The electron affinity of the tellurium (Te) atom is 1.97 eV. Tables give the electron affinity of germanium (Ge) as 1.23 eV.